Calculated properties

With DFT (r2SCAN), we obtain for BaSr₂In₄ (space group Immm) a PDOS(E_F) of barium 5d orbitals per eV per atom of Ba of 0.52, a PDOS(E_F) of strontium 4d orbitals per eV per atom of Sr of 0.40, a PDOS(E_F) of indium 5s orbitals per eV per atom of In of 0.021 and a PDOS(E_F) of indium 5p orbitals per eV per atom of In of 0.46.
Calculations on Li₄CoF₆ (space group Cmcm) with r²SCAN+U yield a Bader partial charge averaged over Li sites of 0.91 e, a Bader partial charge averaged over Co sites of 1.54 e and a Bader partial charge averaged over F sites of -0.86 e.
With SevenNet-0 (machine-learned potential), we obtain for NbMoSi₄ (space group P4/mmm) a min. optical phonon freq. at Γ (imag. as negative) of 90.58 cm^-1.
Calculations on a substitutional nitrogen impurity at the selenium site in SrCaTeSe (space group R3m) with hybrid DFT (HSE06) (remark: further charges may be stable) yield a (+1/0) thermodynamic transition level above the valence band edge of 0.02 eV, a (+1/0) thermodynamic transition level below the conduction band edge of 2.40 eV, a (0/-1) thermodynamic transition level above the valence band edge of 0.64 eV and a (0/-1) thermodynamic transition level below the conduction band edge of 1.77 eV.
Calculations on BiCu3O2(SeO3)2Cl (space group Pmmn) with r²SCAN0 yield a magnetic moment per atom of 0.20 Bohr magnetons per atom.
Calculations on Rb₂LiBaCl₅ (space group Cmc2₁) with r²SCAN+rVV10 shifted to the HSE06 gap yield a long-wavelength refractive index of 1.68, an ε_∞ of 2.82, a refractive index at 589 nm of 1.70, a long-wavelength Δn of 0.008, a birefringence at 589 nm of 0.009 and an Abbe no. of 48.
Calculations on recoil-free γ-ray resonance absorption by tin-119 in V₁₂CoSn₃ (space group Pmmm) with DFT (r2SCAN) yield a site-averaged isomer shift δ_IS (CaSnO₃ or SnO₂ reference) of 1.46 mm/s.
Calculations on K₂PuCl₆ (space group C2/m) with r²SCAN+U yield an average volume per atom of 31.2 Å3/atom. In the lab, K2PuCl6 (C2/m) shows a volume of 31.14 Å³/atom (diffraction).
Calculations on MgCdSTe (space group R3m) with hybrid DFT (HSE06) yield a calculated E_g (direct) of 1.591 eV.
Calculations on Sn₅Si₆Ge (space group P1) with DFT-PBEsol yield a mean interatomic distance between tin and its 4 nearest neighbouring atoms of 2.747 Å.
With DFT (r2SCAN), we obtain for rock-salt ZrC a shear elastic modulus of 172 GPa and an elastic modulus (E) of 413 GPa. Experimentally, it has a shear modulus of 170 GPa (cubic, 293 K, polycrystal average from single-crystal data) and a Young's modulus of 400 GPa (ceramic, typical value).
Calculations on Zn₂TeCl₂ (space group C2/m) with HSE06+D3(BJ) yield an average volume per atom of 23.3 Å3/atom.
Calculations on TiMn₆Al₅ (space group Immm) with DFT (r2SCAN) yield a PDOS(E_F) of titanium 3d orbitals per eV per atom of Ti of 0.47, a PDOS(E_F) of manganese 3d orbitals per eV per atom of Mn of 0.57 and a PDOS(E_F) of aluminum 3p orbitals per eV per atom of Al of 0.18.
Calculations on Y₃RuSn₃ (space group C2/m) with DFT (r2SCAN) (remark: metallic, and in good metals electrons carry most of the heat) yield a B/G ratio of 2.23, a speed of longitudinal sound waves of 4.35 km s⁻¹, a shear-wave speed c_s of 2.31 km s⁻¹, a Debye-averaged speed of sound of 2.58 km s⁻¹, a Debye characteristic temperature of 262 K and a κ_ph,min of 0.58 W/(m·K).
With DFT-PBEsol, we obtain for a substitutional cadmium impurity at the indium site in LaScIn (space group P4/nmm) (site fraction 1/8) a density of states within about 0.4 eV of the Fermi energy of 1.317 states/eV per atom.
Calculations on TiTc3O12 (space group R3m) with DFT (r2SCAN) yield a magnetic moment per atom of 0.00 Bohr magnetons per atom.
With r²SCAN+U shifted to the HSE06 gap, we obtain for Mn₃Cr₃Sb₂O₁₆ (space group Cm) a calculated absorption onset energy minus bandgap of 0.23 eV, a photon energy at which the direct absorption coefficient reaches 10 μm⁻¹ of 1.33 eV, an α_direct at λ = 589 nm of 4.5 per μm and an ideal solar cell efficiency η (thickness L = 0.5 μm, direct absorption) of 23.9 %.
With HSE06 + spin-orbit coupling, we obtain for electrons as charge carriers in normal spinel MgIn₂S₄ a S (300 K, doping 1e+18 cm⁻³) of -467 μV K⁻¹, a S (300 K, doping 1e+19 cm⁻³) of -273 μV K⁻¹, a S (300 K, doping 1e+20 cm⁻³) of -105 μV K⁻¹ and a S (300 K, doping 1e+21 cm⁻³) of -28 μV K⁻¹.
With SevenNet-l3i5 (machine-learned potential), we obtain for Ta₅Nb₂ (space group I4/mmm) a c44 of 10.42 GPa, a Hill-averaged Poisson ratio of 0.456, a polycrystalline longitudinal sound velocity of 3.903 km s⁻¹, a transverse acoustic velocity v_T in polycrystalline form of 1.109 km s⁻¹ and a Debye temperature from elastic constants of 142.7 K.
With DFT (r2SCAN), we obtain for Cs₃Ca₂H₇ (space group I4/mmm) a 5p-projected electron count per Cs site in the occupied bands of 6.0, a cesium 5p band centre (filled states only, valence band top at zero) of -7.66 eV, a 1s-projected electron count per H site in the occupied bands of 1.6 and a hydrogen 1s band centre (filled states only, valence band top at zero) of -0.77 eV.
Calculations on CsCu₂Sc₃Te₆ (space group C2/m) with HSE06 + spin-orbit coupling yield an intrinsic electrical conductivity divided by the relaxation time at 300 K of 0.00021 ×10¹⁸ per Ω m s, an intrinsic electrical conductivity divided by the relaxation time at 600 K of 0.058 ×10¹⁸ per Ω m s and an intrinsic electrical conductivity divided by the relaxation time at 900 K of 0.47 ×10¹⁸ per Ω m s.
Calculations on Ni6GaGe (space group Fm-3m) with DFT (r2SCAN) yield a Drude plasma energy ħΩ_p of 2.83 eV, a Fermi velocity v_F (rms) of 2.27 ×10⁵ m/s, a ρλ of 17.1 ×10⁻¹⁶ Ω m² and a transport spin polarization of 12 %.
Calculations on BiUS₄ (space group P2/m) with r²SCAN+rVV10 yield a magnetic moment per atom of 0.00 Bohr magnetons per atom.
Calculations on MgTi₃N (space group Pm-3m) with DFT (r2SCAN) yield a PDOS(E_F) of titanium 3d orbitals per eV per atom of Ti of 0.90 and a PDOS(E_F) of nitrogen 2p orbitals per eV per atom of N of 0.042.